{"formula": "Ni5ZnAl2", "sg": "I4/mmm", "xc": "r2SCAN", "DOS(E_F) [per eV per atom]": 0.54}
{"formula": "C3S8", "sg": "P-1", "xc": "HSE06", "calculated minimum vertical gap between the valence and conduction bands [eV]": 2.52, "calculated band gap including spin-orbit coupling [eV]": 2.18}
{"formula": "Y6N5", "sg": "C2/m", "xc": "r2SCAN", "reflectivity (450 nm) [%]": 23, "reflectivity (550 nm) [%]": 20, "reflectivity (633 nm) [%]": 18, "reflectivity (650 nm) [%]": 18}
{"formula": "SrTeS2", "sg": "C2/c", "case": "conduction electrons", "xc": "r2SCAN+SOC", "remark": "The undoped crystal's own electrons and holes change the coefficient by 10 μV/K or more up to 10¹⁸ per cm³ at 900 K, and the second set's often at heavier doping and lower temperature too. Those values hang on the gap, and on giving electrons and holes the same relaxation time. r2SCAN usually makes a gap too narrow. HSE06 gives these bands a gap of 1.45 eV", "maximum PF/τ at room temperature [×10¹⁰ W/(m K² s)]": 12, "maximum PF/τ at 600 K [×10¹⁰ W/(m K² s)]": 42, "maximum PF/τ at 900 K [×10¹⁰ W/(m K² s)]": 80}
{"formula": "La3AgSnSe7", "sg": "P63", "case": "at 300 kelvin", "xc": "r2SCAN+rVV10", "lattice component of thermal conductivity (κ_l) [W/m-K]": 1.2, "κ_L (isotopically pure) [W/m-K]": 1.2, "κ_L at 100 nm grain size [W/m-K]": 0.88, "lattice thermal diffusivity [mm²/s]": 0.77, "C_V [MJ/(m³ K)]": 1.51, "specific-heat-weighted anharmonic phonon linewidth in percent of frequency": 1.9}
{"formula": "MnNi6Pt5", "sg": "Cmmm", "xc": "r2SCAN", "occupation n_3d per Mn atom": 5.6, "barycentre of the filled part of the Mn 3d band referenced to the Fermi energy [eV]": -2.66, "occupation n_3d per Ni atom": 8.7, "barycentre of the filled part of the Ni 3d band referenced to the Fermi energy [eV]": -2.06, "occupation n_5d per Pt atom": 9.0, "barycentre of the filled part of the Pt 5d band referenced to the Fermi energy [eV]": -3.65}
{"formula": "K3FeTe2O9", "sg": "P-3m1", "xc": "r2SCAN+U", "average K Bader charge [e]": 0.84, "average Fe Bader charge [e]": 2.03, "average Te Bader charge [e]": 3.43, "average O Bader charge [e]": -1.27}
{"formula": "CaCd2Ag2", "sg": "I4/mmm", "xc": "MS2", "calculated band-gap energy [eV]": 0.0}
{"formula": "1T-HfSe2", "sg": "P-3m1", "case": "uniaxial strain ε = -1% along [0001]", "xc": "r2SCAN+D3(BJ)", "atomic volume [Å^3/atom]": 25}
{"formula": "(10-11) Sc4S surface", "sg": "R-3m", "case": "Sc termination above Sc and S", "xc": "r2SCAN", "outward relaxation of surface Sc atoms relative to the slab center [angstrom]": -0.26}
{"formula": "NaFeAuI5", "sg": "C2/c", "xc": "r2SCAN+U+rVV10", "formation energy per atom [eV atom⁻¹]": -0.5}
{"formula": "Zr2Ag2In", "sg": "Cmmm", "xc": "r2SCAN", "bulk elastic modulus [GPa]": 106}
{"formula": "Fe2Co5Ni4Pd", "sg": "C2/m", "xc": "r2SCAN", "DOS near E_F (about ±0.4 eV) [states/eV per atom]": 0.776, "spin polarization near E_F [%]": -66.87, "largest local spin magnetic moment μ_spin [μB]": 3.083}
{"formula": "Ag2BeSiS4", "sg": "I-4", "case": "Be-site Al", "xc": "HSE06", "charge-state transition level (+1/−1) referenced to the VBM [eV]": 3.08, "charge-state transition level (+1/−1) under the CBM [eV]": 0.31}
{"formula": "CrFePd3Pt3", "sg": "Amm2", "xc": "r2SCAN", "calculated band-gap energy [eV]": 0.0}
{"formula": "CeRhIn5", "sg": "P4/mmm", "xc": "r2SCAN0", "cell length a [angstrom]": 4.661, "lattice constant c [angstrom]": 7.539, "measured": "a = 4.638, c = 7.521 Å (tetragonal HoCoGa5-type, single crystal, 1.9 K, single-crystal neutron diffraction)"}